Q: What does r2SCAN give for ThTeO5 (C2/c)?
A: The nearest-neighbour Te–O distance is 1.87 Å and the nearest-neighbour Th–O distance is 2.22 Å.

Q: What does r²SCAN+rVV10 give for Tl(0001) deposited on B2O3(01−11) (trigonal boria structure) (remark: this method failed a lab check: a work of adhesion's change between two substrates)?
A: The work of separation (WoS) is 0.28 J/m², the Wad (capped at 2γ_metal) is 0.28 J/m² and the θc is 114 °.

Task: estimate the r2SCAN result for Pt5Si3 (#55).
Answer: Debye temperature (elastic) 209.8 K

Q: What does r²SCAN+SOC give for positive charge carriers (holes) in molybdenum disulphide (#187)?
A: The peak thermoelectric power factor per relaxation time at 300 K is 4.4 ×10¹⁰ W/(m K² s), the peak thermoelectric power factor per relaxation time at 600 K is 15 ×10¹⁰ W/(m K² s) and the peak thermoelectric power factor per relaxation time at 900 K is 32 ×10¹⁰ W/(m K² s).

Task: estimate the r²SCAN+rVV10 result for Li3ErY2Te6 (C2/m).
Answer: electron DOS effective mass 1.1 mₑ, 300 K effective density of conduction-band states NC 2.9e+19 cm⁻³, energy distance from the lowest conduction band to the next 0.38 eV, effective mass of a hole (m*h) 0.59 mₑ, density-of-states mass md* for holes 1.7 mₑ and Nv at 300 K 5.5e+19 cm⁻³

Experiment gives Ba2YRuO6 (Fm-3m) a Curie-Weiss temperature of -571 K.
Task: estimate the r2SCAN result for barium yttrium ruthenate (#225).
Answer: Weiss temperature -265 K

Task: estimate the r²SCAN+U result for KNa2CrO4 (I222).
Answer: Bader partial charge averaged over K sites 0.85 e, Bader partial charge averaged over Na sites 0.88 e, Bader partial charge averaged over Cr sites 2.08 e and Bader partial charge averaged over O sites -1.17 e

Q: What does r²SCAN with independent particles and HSE06's gap, at long wavelengths give for CdBeS2 (#33) (gap: HSE06, wavelength: 589, thickness: 500)?
A: The zero-frequency IPA refractive index n(0) is 2.29 and the IPA birefringence Δn(0) in the static limit is 0.049.

Q: What does r²SCAN with HSE06 band edges give for crystalline NbTaN2 on top of a-HfO2, with 7 interfacial O atoms per nm² (remark: a learned potential made the glass; doubtful)?
A: The p-type Schottky barrier height is 2.774 eV.

Task: estimate the HSE06+SOC result for n-type carriers in potassium orthosilicate (#14).
Answer: peak thermoelectric power factor per relaxation time at 300 K 2.9 ×10¹⁰ W/(m K² s), peak thermoelectric power factor per relaxation time at 600 K 8.2 ×10¹⁰ W/(m K² s) and peak thermoelectric power factor per relaxation time at 900 K 14 ×10¹⁰ W/(m K² s)

Task: estimate the r2SCAN result for Zr3Co2Ru (#123) (remark: metallic, and in good metals electrons carry most of the heat).
Answer: Pugh's ductility index (B/G) 2.06, longitudinal sound velocity 5.55 km/s, transverse wave speed cT 3.01 km/s, average sound speed v_avg 3.36 km/s, characteristic Debye temperature Θ 390 K and minimum lattice contribution to the thermal conductivity 0.98 W/mK

Q: What does HSE06 give for CuNi3O6 (#65)?
A: The computed spin-resolved band gap (one channel) is 1.87 eV.

Task: estimate the r2SCAN result for Ba2MgSbAs (#36).
Answer: refractive index for polarisation parallel to the a-axis 2.952, refractive index for polarisation parallel to the b-axis 2.861 and refractive index for polarisation parallel to the c-axis 2.896

Q: What does Meep, on r²SCAN with the gap of HSE06 give for In2Ti5O12 (#12) (gap: HSE06, wavelength: 248, period: 100, width: 30, height: 150)?
A: The WGP extinction ratio at 248 nm is 34.6 dB and the WGP transmission T (λ = 248 nm) is 42 %.

Q: What does r2SCAN give for CdAl4P4Se (#160) (600 K)?
A: The a-axis phonon thermal conductivity κph is 9.9 W/mK, the b-direction phonon thermal conductivity kph is 9.9 W/mK and the c-axis phonon thermal conductivity kph is 2.4 W/mK.

Q: What does r²SCAN+rVV10 give for K3Ca2UTe6 (C2/m)?
A: The me* is 4.30 mₑ.

Task: estimate the r²SCAN+rVV10 result for CuPdF4 (#14).
Answer: constant-volume specific heat (Cv, 298 K) 0.511 J/(g K)

Task: estimate the r2SCAN result for Ag14ZnIn (#38).
Answer: free-carrier plasma frequency 7.32 eV, root mean square (RMS) electron velocity on the Fermi surface 11.3 ×10⁵ m/s, ρ0λ product 11.1 ×10⁻¹⁶ Ω m², lowest free-carrier plasma energy 7.03 eV, maximum Drude plasma frequency 7.55 eV and ρλ product along the best axis 10.2 ×10⁻¹⁶ Ω m²

Task: estimate the r2SCAN result for phosphorus oxynitride (#88).
Answer: cell volume per atom 15.9 Å³ per atom

Task: estimate the r²SCAN+rVV10 result for Sr2ZnBiP (#11) (600 K).
Answer: median velocity of phonons carrying heat along the best-conducting direction 1.5 km/s and median lifetime of heat-carrying phonons along the direction of highest thermal conductivity 6.4 ps

Task: estimate the r²SCAN+rVV10 shifted to the HSE06 gap result for tantalum pentafluoride (#12).
Answer: RI at 589 nm (vibration direction 28° from a) 1.56, refractive index at 589 nm for light polarized along b 1.57 and n (λ = 589 nm, E at 37° to c) 1.62

Q: What does r2SCAN give for VAsO4 (#14) (300 K)?
A: The median MFP of heat-carrying phonons is 1.5 nm, the median speed of heat-carrying phonons is 2.4 km/s and the median heat-carrier lifetime is 0.71 ps.

Task: estimate the r²SCAN+DMFT at 600 K with a fixed double counting result for Ti6AuIn (#200).
Answer: relative DMFT spectral weight of the magnetic ions at the poorer gap edge (taken as 0 for no gap or a gap set by a wide band) 0.00 %

Q: What does LDA give for VPt2Ga (#225) (remark: doubtful: the cell is unstable against strain in DFT)?
A: The elastic constant C11 is 158.9 GPa, the elastic constant C12 is 262.4 GPa and the elastic constant C44 is 41.35 GPa.